r2SCAN+rVV10 predicts that Sr2Se2S in I41md has a volume of 26.1 Å³/atom. r2SCAN+D4 gives GaGe2As3 in R3m a volume of 22.8 Å³/atom. r2SCAN+rVV10 predicts that NdInS2 in R-3m (NSP calculation) has a volume of 27.2 Å³/atom. r2SCAN+U gives CaFeVO4 in Pnma a volume of 12.6 Å³/atom. r2SCAN+rVV10 gives Cs2SiS3 in C2/m a volume of 32.5 Å³/atom. r2SCAN meta-GGA gives GeSb in Fm-3m a volume of 24.0 Å³/atom. AM05 predicts that 3C-SiC in F-43m (at 15 GPa) has a volume of 9.7 Å³/atom. In the lab, SiC (F-43m) at ambient pressure shows a volume of 10.35 Å³/atom (diffraction). HSE06 hybrid DFT predicts that LiScS2 in R-3m has a volume of 17.8 Å³/atom. DFT (PBEsol) gives LaAl2Ge2 in P-3m1 (uniaxial strain ε = -2% along [0001]) a volume of 21.9 Å³/atom. When unstrained LaAl2Ge2 (P-3m1) is measured, the volume is 22.43 Å³/atom (diffraction). r2SCAN meta-GGA gives CaCdSn in P-62m a volume of 26.5 Å³/atom. DFT (PBEsol) predicts that B2 IrAl (at 2 GPa) has a volume of 13.3 Å³/atom. r2SCAN meta-GGA predicts that Th2CN in I4_1/amd has a volume of 18.4 Å³/atom. r2SCAN+U predicts that Mg3NiMn2O6 in P-3m1 has a volume of 9.8 Å³/atom. r2SCAN meta-GGA gives LiSrBi2Br in I4/mmm a volume of 29.4 Å³/atom. r2SCAN meta-GGA predicts that Rb2AlF5 in P4/mmm has a volume of 18.0 Å³/atom. DFT-LDA gives Li2SrGeS4 in I-42m (+1.6% biaxial strain in the (001) plane) a volume of 20.0 Å³/atom. In experiments on unstrained Li2SrGeS4 (I-42m), the volume is 20.73 Å³/atom (293 K, diffraction). DFT (PBEsol) gives delta′-NbN (at 12 GPa) a volume of 10.1 Å³/atom. Measurements on NbN (P63/mmc) at ambient pressure find a volume of 10.55 Å³/atom (diffraction). DFT (PBE) gives LiCrVCl6 in P-31c a volume of 19.9 Å³/atom. r2SCAN meta-GGA predicts that Nb5Sb4 in I4/m has a volume of 21.5 Å³/atom. As measured, it has a volume of 21.02 Å³/atom (diffraction). DFT (PBE) predicts that Ti2SbS in P63/mmc has a volume of 17.9 Å³/atom. r2SCAN meta-GGA predicts that NaDyPb2 in I4/mmm has a volume of 27.2 Å³/atom. r2SCAN meta-GGA predicts that Sc5Ga3O12 in Ia-3d has a volume of 11.2 Å³/atom. r2SCAN meta-GGA predicts that LuNi2 Laves phase in Fd-3m has a volume of 14.3 Å³/atom. As measured, it has a volume of 14.69 Å³/atom (diffraction). r2SCAN meta-GGA predicts that Ba2InPuO6 in Fm-3m has a volume of 15.6 Å³/atom. r2SCAN meta-GGA predicts that HfTiC2 in P4/nmm has a volume of 11.4 Å³/atom. r2SCAN meta-GGA gives Bi2(CN2)3 in R-3c a volume of 18.1 Å³/atom. DFT (PBE) predicts that Mn3Fe2IrPt4 in P4/mmm has a volume of 14.2 Å³/atom. r2SCAN meta-GGA gives MnGaAl in P4/nmm a volume of 14.9 Å³/atom. r2SCAN meta-GGA predicts that CuVO3 in R3c has a volume of 9.9 Å³/atom. DFT (PBEsol) predicts that SrNiCuGe in R3m has a volume of 19.3 Å³/atom. r2SCAN meta-GGA predicts that cubic GaSb (biaxial ε∥ = -2.4%, (001) plane) has a volume of 28.1 Å³/atom. DFT (PBE) predicts that Sb4Te2Se in R-3m has a volume of 31.9 Å³/atom.